Task: estimate the PBEsol result for tetragonal CGe₆Si₃ (I4̄m2).
Answer: V/N 19.5 Å3/atom

Task: estimate the r2SCAN+U+rVV10 result for Cu2(OH)3Cl (P21/m).
Answer: V/N 10.7 Å3/atom
Experimentally, it has a volume of 10.92 Å³/atom (diffraction).

Task: estimate the r2SCAN result for orthorhombic Al₄Ba₂CuIr (Amm2).
Answer: V/N 23.9 Å3/atom

Q: What does r2SCAN give for tetragonal Li₃NbO₄ (I4̄2m)?
A: The V/N is 11.3 Å3/atom.
Measurements on Li3NbO4 (C2/m) find a volume of 9.48 Å³/atom (300 K, diffraction).

Q: What does PET-OMAD-S (machine-learned potential) give for monoclinic Ag₅Au₂ (C2/m) ((100)-plane biaxial strain: -1%)?
A: The V/N is 16.6 Å3/atom.

Task: estimate the SevenNet-l3i5 (machine-learned potential) result for orthorhombic Ni₂SnY₂ (Immm).
Answer: V/N 20.1 Å3/atom

Q: What does r2SCAN give for trigonal MgS (P3m1)?
A: The V/N is 22.7 Å3/atom.
Measurements on MgS (Fm-3m) find a volume of 17.61 Å³/atom (diffraction).

Task: estimate the TM result for cubic AlCo₄Nb (F4̄3m) (remark: doubtful).
Answer: V/N 12.0 Å3/atom

Task: estimate the r2SCAN result for trigonal As₂Cu₂KY (P3̄m1).
Answer: V/N 21.7 Å3/atom

Task: estimate the r2SCAN result for rhombohedral Fe₃Pt₂Rh₃ (R3̄m).
Answer: V/N 13.8 Å3/atom

Q: What does r2SCAN give for AgTh2V3O12 (I41/amd)?
A: The V/N is 14.5 Å3/atom.

Q: What does HSE06 give for tetragonal CCoLa₂Mg (P4/mmm)?
A: The V/N is 21.7 Å3/atom.